DFT results

At the HSE level, A15 V3Sn in Pm-3n (-0.5% biaxial strain in the (001) plane) (remark: without LO-TO splitting) shows a maximum zone-center phonon frequency (no LO-TO splitting) of 273 cm-1. At the HSE level, Na2HfSeO6 in R-3 (on the lattice of Na2HfTeO6) (remark: without LO-TO splitting) shows a maximum zone-center phonon frequency (no LO-TO splitting) of 812 cm-1. According to rVV10, ordered AuBr₀.₅I₀.₅ in P4̄2₁m (-0.5% uniaxial strain along [110]) (remark: without LO-TO splitting) has a maximum zone-center phonon frequency (no LO-TO splitting) of 213 cm-1. At the GGA-PBEsol level, the cadmium tin oxide Cd₂Sn₃O₈ in C2/m (at 4.5 GPa) (remark: without LO-TO splitting) shows a maximum zone-center phonon frequency (no LO-TO splitting) of 650 cm-1. At the PET-MAD-S 1.6 (machine-learned potential) level, ordered Mg₀.₆Zn₀.₄ in P3̄m1 (remark: without LO-TO splitting) shows a maximum zone-center phonon frequency (no LO-TO splitting) of 288 cm-1. At the r²SCAN level, Y₄TiSi₂O₉F₆ in Cmcm (remark: without LO-TO splitting) shows a maximum zone-center phonon frequency (no LO-TO splitting) of 993 cm-1. At the GGA-PBEsol level, the manganese ruthenium silicide MnRu₅Si₄ in P4/mmm (remark: not the ground state; without LO-TO splitting) shows a maximum zone-center phonon frequency (no LO-TO splitting) of 464 cm-1. According to GGA-PBEsol, the aluminum manganese tungsten oxide Al₂MnWO₈ in Cmmm (remark: without LO-TO splitting) has a maximum zone-center phonon frequency (no LO-TO splitting) of 873 cm-1. According to GGA-PBEsol, Sc3As2S in P-3m1 (remark: without LO-TO splitting) has a maximum zone-center phonon frequency (no LO-TO splitting) of 304 cm-1. According to r²SCAN, ZrGe2O6 in P-31m (+4.5% shear strain between [11-20] and [0001]) (remark: without LO-TO splitting) has a maximum zone-center phonon frequency (no LO-TO splitting) of 784 cm-1. At the GGA-PBEsol level, ordered Mg₀.₄Cd₀.₆Se in I4̄m2 (remark: without LO-TO splitting) shows a maximum zone-center phonon frequency (no LO-TO splitting) of 310 cm-1. At the r²SCAN level, intermetallic NbNiPt in C2/c (+1.5% biaxial strain in the (001) plane) (remark: without LO-TO splitting) shows a maximum zone-center phonon frequency (no LO-TO splitting) of 272 cm-1. According to r²SCAN, CdGe₂O₅ in P1̄ (remark: without LO-TO splitting) has a maximum zone-center phonon frequency (no LO-TO splitting) of 860 cm-1. According to GGA-PBEsol, the potassium lutetium oxide KLuO₂ in P6₃/mmc (+4.5% shear strain between [1-100] and [11-20]) (remark: without LO-TO splitting) has a maximum zone-center phonon frequency (no LO-TO splitting) of 500 cm-1. According to r2SCAN+rVV10, Bi₃AsTe₆ in R3m (remark: without LO-TO splitting) has a maximum zone-center phonon frequency (no LO-TO splitting) of 175 cm-1. According to HSE, wolframite-type ScTaO₄ in P2/c (remark: without LO-TO splitting) has a maximum zone-center phonon frequency (no LO-TO splitting) of 840 cm-1. At the EAM (force field) level, intermetallic Pt₂PdNi₃ in P3m1 (remark: without LO-TO splitting) shows a maximum zone-center phonon frequency (no LO-TO splitting) of 276 cm-1. According to GGA-PBEsol, intermetallic Ni₃Ag₆In₂ in C2/m (remark: without LO-TO splitting) has a maximum zone-center phonon frequency (no LO-TO splitting) of 194 cm-1. At the HSE level, ZnLaScCd in F-43m (remark: without LO-TO splitting) shows a maximum zone-center phonon frequency (no LO-TO splitting) of 153 cm-1. According to Stillinger-Weber (force field), Hg₃ZnSTeSe₂ in Amm2 (remark: without LO-TO splitting) has a maximum zone-center phonon frequency (no LO-TO splitting) of 393 cm-1. According to DFT-LDA, W2IrPt in P4/mmm (remark: without LO-TO splitting) has a maximum zone-center phonon frequency (no LO-TO splitting) of 188 cm-1. According to rVV10, ScAlO₂Cl₂ in Pmm2 (remark: without LO-TO splitting) has a maximum zone-center phonon frequency (no LO-TO splitting) of 668 cm-1. At the r²SCAN level, trirutile MgBi₂O₆ (+1% uniaxial strain along [001]) (remark: without LO-TO splitting) shows a maximum zone-center phonon frequency (no LO-TO splitting) of 670 cm-1. At the r2SCAN+U+rVV10 level, the gold titanium fluoride AuTiF₆ in P1̄ (remark: without LO-TO splitting) shows a maximum zone-center phonon frequency (no LO-TO splitting) of 630 cm-1. According to r²SCAN, ordered In₀.₇₅Ga₀.₂₅Sb in I4̄2m (remark: without LO-TO splitting) has a maximum zone-center phonon frequency (no LO-TO splitting) of 203 cm-1. According to DFT-LDA, the lead telluride PbTe in P6₃/mmc (+0.8% uniaxial strain along [11-20]) (remark: without LO-TO splitting) has a maximum zone-center phonon frequency (no LO-TO splitting) of 111 cm-1. Measurements on unstrained PbTe (rock salt, Fm-3m) find a highest zone-centre phonon of 18 cm⁻¹ (5 K, optical spectroscopy). According to GGA-PBEsol, AuAlSeTe in I212121 (remark: without LO-TO splitting) has a maximum zone-center phonon frequency (no LO-TO splitting) of 330 cm-1. According to HSE, intermetallic Ta₂CrCu in Fm3̄m (remark: without LO-TO splitting) has a maximum zone-center phonon frequency (no LO-TO splitting) of 255 cm-1. According to r2SCAN+U, the rhodium vanadium sulfide RhV₃S₆ in P1̄ (remark: without LO-TO splitting) has a maximum zone-center phonon frequency (no LO-TO splitting) of 381 cm-1. According to r²SCAN, Ba₄Te₃O in Pm3̄m (remark: without LO-TO splitting) has a maximum zone-center phonon frequency (no LO-TO splitting) of 130 cm-1. At the PET-OMat-S (machine-learned potential) level, Co2NiSi3 in C2/m (remark: without LO-TO splitting) shows a maximum zone-center phonon frequency (no LO-TO splitting) of 408 cm-1. At the rVV10 level, NiSi2 in Fm-3m (remark: without LO-TO splitting) shows a maximum zone-center phonon frequency (no LO-TO splitting) of 301 cm-1.